Simulation summary

[PBE+U] Co3Sn2S2 (space group R-3m): unit-cell parameter a = 5.512 Å, unit cell dimension c = 13.487 Å; vs lab value: a = 5.369 Å (rhombohedral, 300 K)
[r²SCAN] BaAg2In2 (space group Pnma): Fermi-level density of states = 0.62 per eV per atom
[r²SCAN] a-Mo3B2 (remark: a learned potential made the glass; this method failed its lab check): total thermal conductivity at 600 K = 10.7 W m⁻¹ K⁻¹
[PBEsol] Cu7Cd (space group Fm-3m) (remark: without LO-TO splitting): highest phonon wavenumber at q = 0 (without LO–TO splitting) = 266 1/cm
[Boltzmann equation in PET-MAD, on a structure that the potential relaxed and DFT didn't] MgHg2ZnTe4 (space group I-4), temperature: 300: average lattice thermal conductivity at 300 K from the Boltzmann transport equation with a machine-learned potential = 1.33 W m⁻¹ K⁻¹, lattice thermal conductivity along the most conductive direction at 300 K from the Boltzmann transport equation with a machine-learned potential = 1.39 W m⁻¹ K⁻¹, lowest directional lattice thermal conductivity at 300 K from the Boltzmann transport equation with a machine-learning interatomic potential = 1.30 W m⁻¹ K⁻¹, κ_L anisotropy (max/min) at 300 K from the phonon BTE with an ML potential = 1.06, mean lattice contribution to the thermal conductivity at 300 K with all elements monoisotopic (Boltzmann equation, machine-learnt potential) = 1.34 W m⁻¹ K⁻¹, mean relative phonon linewidth at 300 K (BTE, machine-learning potential) = 3.10 %
[Boltzmann equation in r2SCAN+rVV10] KNa2Sb (space group Fm-3m): r2SCAN BTE coherent share of κ_lat at 300 K = 9.93 %, κ_L,max/κ_L,min at 300 K (r2SCAN, BTE) = 1.00, 300 K lattice thermal conductivity (LTC) in the lowest-κ direction from r2SCAN Boltzmann transport calculations = 1.49 W m⁻¹ K⁻¹, average phonon broadening relative to mode frequency at 300 K from the BTE with the r2SCAN functional = 4.59 %, mean phonon thermal conductivity κ_ph at 300 K calculated using r2SCAN with van der Waals corrections = 1.49 W m⁻¹ K⁻¹
[HSE06] orthorhombic LaGaO3 (space group Pnma): computed E_gap = 5.42 eV; vs lab value: band gap = 4.4 eV
[MS1] In2PAs (space group R3m), +3% biaxial strain in the (0001) plane: strain energy per atom = 18.33 meV/atom, mean in-plane stress (negative in compression) = 3.284 GPa